Calculated properties

BiPdPr$_{4}$Se$_{3}$ (Amm2, No. 38) was studied in r²SCAN+rVV10, where its crystallographic density D$_{x}$ equals 7.53 g/cm3, its formation energy with respect to competing phases equals 139 meV per atom and its DOS(E$_{F}$) equals 0.42 per eV per atom.

Within r2SCAN meta-GGA, Ba3Pt2Au4 (C2/m) is found to have an imaginary part of the dielectric constant due to interband transitions at 0.5 eV of 8.1, an imaginary part of the dielectric constant due to interband transitions at 0.75 eV of 3.8, an imaginary part of the dielectric constant due to interband transitions at 1 eV of 4.9, an imaginary part of the dielectric constant due to interband transitions at 1.25 eV of 7.6, an imaginary part of the dielectric constant due to interband transitions at 1.5 eV of 12 and an imaginary part of the dielectric constant due to interband transitions at 2 eV of 9.2.

Within DFT (PBEsol), MgAuPdZn (F-43m) is found to have an incompressibility of 124 GPa.

F$_{6}$Ni$_{2}$Sr (P$\bar{3}$1m, No. 162) (for T = 300 K) was studied in r²SCAN+U, where its grain-interior phonon thermal conductivity parallel to a at 100 nm grain size equals 3.5 W/mK, its lattice thermal conductivity along the b axis within a single 100 nm grain equals 3.5 W/mK and its κ$_{L}$ along c in a single 100 nm grain equals 2.8 W/mK.

Within r2SCAN meta-GGA, Rh$_{9}$Sc$_{2}$W (P4/mmm, No. 123) is found to have a Re ε$_{r}$ at 633 nm wavelength of -8.8 and an imaginary part of the relative permittivity at 633 nm of 37.

Within r2SCAN meta-GGA, HfMnFe4 (F-43m) is found to have an incompressibility of 136 GPa.

Within HSE06 hybrid DFT, interstitial O in amorphous La2Si2O7 (mean over sites) (remark: this method failed its lab check; a learned potential made the glass) is found to have an ε(0/-2) − E$_{v}$ of 2.15 eV and an E$_{c}$ − ε(0/-2) of 3.69 eV.

Within PBEsol+DMFT, Fe$_{4}$MnPd$_{4}$Pt$_{3}$ (Pmmm, No. 47) (remark: not the ground state) is found to have a largest long-lived d-shell local moment in the paramagnetic state of 3.874 μ_B and a maximum equal-time d-shell moment of 3.985 μ_B.

Within DFT (PBEsol), IrV$_{5}$ (Cmmm, No. 65) (under 4 GPa pressure) is found to have an average DOS within approximately ±0.2 eV of the Fermi level of 0.759 states/eV per atom.

Within r2SCAN meta-GGA, Au$_{2}$Ca$_{3}$In$_{3}$ (P$\bar{6}$2m, No. 189) is found to have an imaginary part of the dielectric constant due to interband transitions at 3 eV of 5.7 and an imaginary part of the dielectric constant due to interband transitions at 5 eV of 3.7.

a (010)-oriented As$_{3}$Ba surface (P2$_{1}$/c, No. 14) (film 7.8 angstroms in thickness) was studied in HSE06 hybrid DFT, where its surface electron affinity (EA) equals 3.87 eV.

Ag$_{2}$LaZn$_{4}$ (I4/mmm, No. 139) was studied in SCAN (remark: doubtful: it includes the strain energy of another functional's geometry), where its formation enthalpy equals -0.25 eV atom⁻¹.

CsNpTe$_{3}$Tl (P2$_{1}$/m, No. 11) was studied in r²SCAN+rVV10, where its formation enthalpy equals -1.00 eV atom⁻¹.

Within evGW0, CaAl2Si2-type BaCd2As2 (P-3m1) is found to have a calculated VBM–CBM gap of 0.98 eV. Measurements on it find a band gap of 0.73 eV (powder, photoluminescence).

Within r2SCAN meta-GGA, BaIn$_{2}$Sn$_{2}$ (I4/mmm, No. 139) is found to have an imaginary part of the dielectric constant due to interband transitions at 0.5 eV of 75, an imaginary part of the dielectric constant due to interband transitions at 0.75 eV of 56, an imaginary part of the dielectric constant due to interband transitions at 1 eV of 38, an imaginary part of the dielectric constant due to interband transitions at 1.25 eV of 27, an imaginary part of the dielectric constant due to interband transitions at 1.5 eV of 23 and an imaginary part of the dielectric constant due to interband transitions at 2 eV of 24.

Within r2SCAN meta-GGA, Ba$_{2}$GaPd$_{3}$Sn$_{4}$ (P$\bar{4}$m2, No. 115) is found to have an imaginary part of the dielectric constant due to interband transitions at 3 eV of 7.6 and an imaginary part of the dielectric constant due to interband transitions at 5 eV of 6.1.

Within r²SCAN+rVV10, C$_{10}$H$_{4}$Cl$_{4}$N$_{2}$O$_{2}$ (C2/c, No. 15) is found to have a hole eff. mass (c direction) of 1.4 m0 and a b-axis hole mass m$_{h}$,b of 14 m0.

AlNiSb (F$\bar{4}$3m, No. 216) was studied in r2SCAN meta-GGA (remark: without LO-TO splitting), where its highest optical phonon frequency at Γ equals 241 cm-1.

As$_{\mathrm{Te}}$ (site 1 of 2) in SSeTeZn$_{3}$ (Pm, No. 6) (1 of 4 replaced) was studied in r²SCAN+D3(BJ) (remark: doubtful), where its substitution energy E$_{sub}$ equals 1.13 eV.

Within r2SCAN meta-GGA, CuGa$_{3}$La$_{2}$Rh$_{4}$ (P$\bar{4}$m2, No. 115) is found to have a La 5d partial density of states at the Fermi level per eV per La atom of 0.52, a La 4f partial density of states at the Fermi level per eV per La atom of 0.063, a Rh 4d partial density of states at the Fermi level per eV per Rh atom of 0.34, a Cu 3d partial density of states at the Fermi level per eV per Cu atom of 0.11, a Ga 4s partial density of states at the Fermi level per eV per Ga atom of 0.058 and a Ga 4p partial density of states at the Fermi level per eV per Ga atom of 0.47.

Fe$_{2}$Lu (P6$_{3}$/mmc, No. 194) was studied in r2SCAN meta-GGA, where its shear modulus equals 32 GPa and its Young modulus equals 87 GPa.

Within r²SCAN+rVV10, a Bi2AlSe2BrCl4(010) slab (P-1) (top layer Cl, then half a plane of Br and Bi, from the bulk band edges) is found to have a surface ionization energy of 6.62 eV.

Within r²SCAN shifted to the HSE06 gap, Ba3Si2B6O16 (P-1) is found to have a direct absorption onset at α = 1 μm⁻¹ of 7.79 eV, a calculated absorption threshold measured from the band-gap energy of 0.42 eV, a direct absorption onset at α = 10 μm⁻¹ of 8.60 eV, a direct contribution to the absorption coefficient at 589 nm of 0.00 per μm and a maximum theoretical PV efficiency for a 0.5-micrometer-thick absorber (direct absorption only) of 0.0 %.

Within DD-RSH-CAM, Ge$_{\mathrm{As}}$ in As$_{4}$Mg$_{5}$Rb$_{2}$ (Cmcm, No. 63) (at (0, 0.27, 0.1), Wyckoff 8f) is found to have an ε(+1/0) − E$_{v}$ of 0.47 eV, a donor ionization energy (+1/0) of 1.94 eV, an acceptor ionization energy (0/-1) of 0.98 eV and an E$_{c}$ − ε(0/-1) of 1.43 eV.